Simulation summary

crystal  symmetry  case  experimental value  functional  atomic volume [Å³ per atom]
CuLa2N2  I4/mmm, No. 139  -  -  r2SCAN+D3(BJ)  17.1
Mg4SnSiO8  P3m1  -  -  SevenNet-l3i5+D3(BJ) (machine-learned potential)  11.3
Cu2ZnHfTe4  I-4  -  -  r²SCAN  28.6
CuPdPuO6  P-1  -  -  r2SCAN+U  11.9
HgNi  Pm-3m, No. 221  -2.25% biaxial strain parallel to (001)  unstrained HgNi (P4/mmm): volume = 13.99 Å³/atom (diffraction)  HSE06  15.1
Ba2ZnF6  P2_1/c, No. 14  -  -  r²SCAN  17.1
Fe2RhPd9  P4/mmm, No. 123  -  -  r²SCAN  14.5
Ca2Pt2Bi3  C2/m, No. 12  -  -  r2SCAN+rVV10  25.3
KNp2Te6  Immm, No. 71  +3% biaxial strain parallel to (001)  -  MACE-MPA-0 (machine-learned potential)  35.6
Ni3Ag5  Cmmm, No. 65  -  -  EAM (force field)  15.2
SrSn3S4  R3, No. 146  -  -  r2SCAN+rVV10  26.4
magnesium boron nitride (Mg3BN3)  P4/mmm, No. 123  +0.5% uniaxial strain parallel to [001]  unstrained Mg3BN3 (P63/mmc): volume = 12.46 Å³/atom (diffraction)  vdW-DF2  11.5
MgZr2Co3  P4/mmm  -  -  r²SCAN  15.9
C8H14O6Te2  P-1, No. 2  -  -  rVV10  9.5
MnFe4Ga  P-1  -  -  r²SCAN  12.5
LiTlHgTe2  C2/m, No. 12  -  -  r2SCAN+rVV10  29.7
MnCo  Pm-3m, No. 221  -  -  PBEsol  11.1
Na2Pd3O4  Immm, No. 71  -  -  PBEsol  12.2
K5PdAgO2  P4/mmm  +2% uniaxial strain along [001]  -  r²SCAN  29.4
CaAg2Se2  P-3m1, No. 164  -  -  LDA  21.4
Sb2Te2Se  Immm, No. 71  -  Sb2Te2Se (R-3m): volume = 30.32 Å³/atom (302 K, diffraction)  HISS  31.1
Zr2RuAl3  P6_3/mmc, No. 194  -  -  r²SCAN  17.1
Cu2SnS3  Cc  -  volume = 20.06 Å³/atom (293 K, diffraction)  revPBE  21.2
CaFeSb4O12  P-1, No. 2  -  -  r2SCAN+U  12.6